Mobile holes (h⁺) in orthorhombic perovskite strontium metaplumbate was studied in r2SCAN with spin–orbit coupling (remark: The undoped crystal's own electrons and holes change the coefficient by 10 μV/K or more up to 10¹⁹ per cm³ at 900 K, and the second set's often at heavier doping and lower temperature too. Those values hang on the gap, and on giving electrons and holes the same relaxation time. r2SCAN usually makes a gap too narrow), where its 300 K Seebeck coefficient when doped to 1e+18 carriers per cubic centimeter equals 666 μV K⁻¹, its 300 K Seebeck coefficient when doped to 1e+19 carriers per cubic centimeter equals 468 μV K⁻¹, its 300 K Seebeck coefficient when doped to 1e+20 carriers per cubic centimeter equals 278 μV K⁻¹ and its 300 K Seebeck coefficient when doped to 1e+21 carriers per cubic centimeter equals 110 μV K⁻¹.
Within r2SCAN+rVV10, Sc₂C(0001) on top of Ho(101̄0) is found to have a smallest cross-interface atomic separation of 3.11 angstrom and a work function of the film minus that of the substrate of 0.581 eV.
Li₂YBiTe₄ (lithium yttrium bismuth telluride) in #10 was studied in r2SCAN (remark: without LO-TO splitting), where its highest Γ-point phonon frequency equals 206 cm-1.
Cu2PdAl in F-43m was studied in r2SCAN, where its bare plasma frequency ωpl equals 8.81 eV, its √⟨v_F²⟩ equals 11.2 ×10⁵ m/s and its resistivity–mean free path product (ρλ) equals 7.09 ×10⁻¹⁶ Ω m².
HgCd₄Te₅ (mercury cadmium telluride) in #160 was studied in r2SCAN with spin–orbit coupling (remark: The undoped crystal's own electrons and holes change the coefficient by 10 μV/K or more up to 10¹⁸ per cm³ at 600 K and up to 10¹⁹ at 900 K, and the second set's often at heavier doping and lower temperature too. Those values, of which some even have their sign reversed, hang on the gap, and on giving electrons and holes the same relaxation time. r2SCAN usually makes a gap too narrow. HSE06 gives these bands a gap of 0.75 eV), where its ratio of a-axis electrical conductivity to relaxation time at 300 K without doping equals 0.00042 ×10¹⁸ per Ω m s, its ratio of a-axis electrical conductivity to relaxation time at 600 K without doping equals 0.056 ×10¹⁸ per Ω m s and its ratio of a-axis electrical conductivity to relaxation time at 900 K without doping equals 0.35 ×10¹⁸ per Ω m s.
Within HSE06, a Sb-on-Ga antisite (Sb_Ga) in Ga₇AlSb₈ (gallium aluminum antimonide) in #216 (position 4a, x/a = 0, y/b = 0, z/c = 0) (remark: further charges may be stable) is found to have a ZPL energy for electron capture by the +2 charge state of 0.48 eV, a lattice reorganization energy λ (e⁻ capture, initial q = +2) of 0.13 eV, a mean phonon energy of the q → q − 1 electron-capture transition with q = +2 of 18 meV, a lower bound to the Huang-Rhys S factor for electron capture at a centre in charge state +2 of 7.5, a classical energy barrier to non-radiative electron capture by the defect in charge state +2 of 0.23 eV and an emission maximum assuming radiative electron capture by a center of charge +2 of 0.35 eV.
NaAg₂US₄ (sodium silver uranium sulfide) in #119 was studied in r2SCAN, where its magnitude of the spin contribution to the uranium magnetic moment in the presence of SOC equals 1.20 μB.
Ag2SbTe2 in P-1 was studied in r2SCAN+rVV10, where its DOS at the Fermi level (SOC included) equals 0.011 per eV per atom.
Within r2SCAN, a (100)-oriented surface of Ga₂Ti₂O₇ (gallium titanium oxide) in #12 is found to have a surface energy γ of 0.75 J m-2.
Within r2SCAN+U and HSE06, MnPdTeO₆ in #163 is found to have a static dielectric constant ε0 of 11.8.
LaMg2AuGe in I4mm was studied in r2SCAN, where its maximum ρλ over the transport axes equals 93.0 ×10⁻¹⁶ Ω m².
Within PBEsol, α-molybdenum diboride in #191 ((112̄0) in-plane biaxial strain of +3%) is found to have a N(E) within ~0.2 eV of EF of 0.515 states/eV per atom, an average Fermi velocity of 6.211 10⁵ m/s, an E_strain of 29.55 meV atom⁻¹ and an average in-plane stress (tensile positive) of 17.50 GPa.
BaLa₄S₆ (barium lanthanum sulfide) in #63 was studied in r2SCAN+rVV10, where its formation energy per atom equals -2.46 eV/atom.
La₈P₃Se₅ in #166 was studied in r2SCAN+rVV10 (remark: metallic, and in good metals electrons carry most of the heat), where its Pugh's ductility index (B/G) equals 1.80, its longitudinal wave velocity equals 4.71 km s⁻¹, its transverse sound velocity equals 2.66 km s⁻¹, its vm equals 2.96 km s⁻¹, its Debye temp. equals 290 K and its lower limit of lattice thermal conductivity equals 0.61 W/(m K).
Within r2SCAN, ZrNiGeAs in P4/nmm is found to have a Ni–As nearest-neighbor distance of 2.38 angstrom, a shortest Ge–Ge bond length of 2.63 angstrom and a Zr–As nearest-neighbor distance of 2.79 angstrom.
Within PBE0, dwornikite (NiSO₄·H₂O) is found to have a mean atomic volume of 9.7 Å3/atom. Measurements on it find a volume of 9.53 Å³/atom (diffraction).